Calculated properties

| Compound | Space group | experiment | Theory | Remark | Result |
|---|---|---|---|---|---|
| BaCu2GeS4 | P3121 | band gap 2.49 eV (UV-vis diffuse reflectance) | rVV10 | - | calculated smallest direct band-gap energy E$_g$,dir 0.76 eV |
| orthorhombic ZnHg$_3$S$_4$ | #31 | - | HSE06 | - | calculated smallest direct band-gap energy E$_g$,dir 1.07 eV |
| ZnGa2Se3S | P1 | - | HSE06 | - | calculated smallest direct band-gap energy E$_g$,dir 2.70 eV; calculated band gap with SOC 2.58 eV; calculated smallest direct gap including spin–orbit coupling (SOC) 2.58 eV |
| orthorhombic BBO | #60 | BaB2O4 (β, R3c): band gap 6.24 eV (single crystal, 298 K, indirect, optical absorption edge) | HSE06 | - | calculated smallest direct band-gap energy E$_g$,dir 6.51 eV; calculated band gap with SOC 6.46 eV |
| LiNdTiO4 | P4/nmm | - | GW (G0W0@r²SCAN) | 4f levels left out | calculated smallest direct band-gap energy E$_g$,dir 4.72 eV; spectral weight of the quasiparticle peak at the VBM 0.75; Z$_{CBM}$ 0.76 |
| GdPuBr6 | C2 | - | r²SCAN+rVV10 | - | calculated smallest direct band-gap energy E$_g$,dir 1.05 eV; calculated band gap with SOC 0.92 eV |
| monoclinic CrSe$_2$O$_6$ | #14 | - | HSE06 | - | calculated smallest direct band-gap energy E$_g$,dir 2.02 eV |
| orthorhombic Ga$_2$Na$_2$GeS$_6$ | #43 | band gap 3.29 eV (orthorhombic) | HSE06+D3 | - | calculated smallest direct band-gap energy E$_g$,dir 4.01 eV |
| apatite-type barium fluoride phosphate | - | - | HSE06 | - | calculated smallest direct band-gap energy E$_g$,dir 6.95 eV; calculated band gap with SOC 6.92 eV |
| monoclinic CoLa$_2$SrO$_6$ | #10 | - | r²SCAN+U | - | calculated smallest direct band-gap energy E$_g$,dir 1.08 eV |
| SmBiW2O9 | Pnma | - | PBE+D3 | 4f levels left out | calculated smallest direct band-gap energy E$_g$,dir 3.17 eV |
| cubic perovskite potassium niobate | - | - | vdW-DF2 | - | calculated smallest direct band-gap energy E$_g$,dir 2.18 eV |
| monoclinic PdAg$_2$SrF$_6$ | #14 | - | r2SCAN | - | calculated smallest direct band-gap energy E$_g$,dir 1.59 eV |
| tetragonal lithium zinc thiophosphate | #82 | band gap 3.38 eV (powder, optical gap) | GW (G0W0@r²SCAN) | - | calculated smallest direct band-gap energy E$_g$,dir 5.04 eV; spectral weight of the quasiparticle peak at the VBM 0.77; Z$_{CBM}$ 0.80; calculated band gap with SOC 4.63 eV; calculated smallest direct gap including spin–orbit coupling (SOC) 5.04 eV |
| monoclinic Na$_2$BiAsO$_7$C | #11 | - | r2SCAN | - | calculated smallest direct band-gap energy E$_g$,dir 4.16 eV; calculated band gap with SOC 3.51 eV |
| ZnGaAsS | R3m | - | HSE06 | - | calculated smallest direct band-gap energy E$_g$,dir 1.98 eV |